{"formula": "NaLaVO4", "sg": "P4/nmm", "xc": "r²SCANh", "calculated band gap [eV]": 2.12}
{"formula": "ordered Si0.5Sn0.5", "sg": "P-6m2", "xc": "r²SCAN", "calculated band gap [eV]": 0.37}
{"formula": "Cu2GeI4", "sg": "P2/m", "xc": "optB86b-vdW", "calculated band gap [eV]": 1.68}
{"formula": "cristobalite-type boron phosphate", "case": "+1% biaxial strain in the (001) plane", "xc": "HSE06@PBE", "calculated band gap [eV]": 9.52}
{"formula": "cubic barium fluoride", "measured": "band gap 10.6 eV (probably a direct gap, at 298 K, by two-photon absorption)", "xc": "DFT-LDA", "calculated band gap [eV]": 6.67}
{"formula": "rhombohedral sodium azide", "xc": "HSE06@PBE", "calculated band gap [eV]": 5.29}
{"formula": "cadmium telluride", "case": "+2.25% biaxial strain in the (111) plane", "measured": "unstrained CdTe (F-43m): band gap 1.5 eV (bulk)", "xc": "PW91", "calculated band gap [eV]": 0.55}
{"formula": "boron nitride", "sg": "F-43m", "case": "+3% biaxial strain in the (110) plane, other dimensions held", "measured": "unstrained BN (zincblende, F-43m): band gap 6.4 eV (300 K, indirect)", "xc": "GW (G0W0 from PBE)", "calculated band gap [eV]": 5.77}
{"formula": "Hf3Zr2Ge3", "sg": "Cmcm", "xc": "r²SCAN", "calculated band gap [eV]": 0.00}
{"formula": "half-Heusler VRuSb", "xc": "HSE", "calculated band gap [eV]": 1.17}
{"formula": "CsCd4Sb3", "sg": "P4/mmm", "xc": "HSE", "calculated band gap [eV]": 0.00}
{"formula": "anduoite (ruthenium diarsenide)", "measured": "band gap 0.8 eV (powder, 300 K, optical reflectance)", "xc": "GW (G0W0 from PBE)", "calculated band gap [eV]": 0.76}
{"formula": "BaSi2O2N2", "sg": "Cmc21", "measured": "BaSi2O2N2 (phase not stated): band gap 6.6 eV", "xc": "r²SCAN", "calculated band gap [eV]": 3.53}
{"formula": "NaIOF2", "sg": "Cmcm", "xc": "DD-r²SCANH with spin-orbit coupling", "calculated band gap [eV]": 4.99}
{"formula": "Ni8O9", "sg": "Immm", "xc": "r²SCAN+U", "calculated band gap [eV]": 0.00}
{"formula": "PtS2Cl6", "sg": "P-1", "xc": "HSE", "calculated band gap [eV]": 3.07}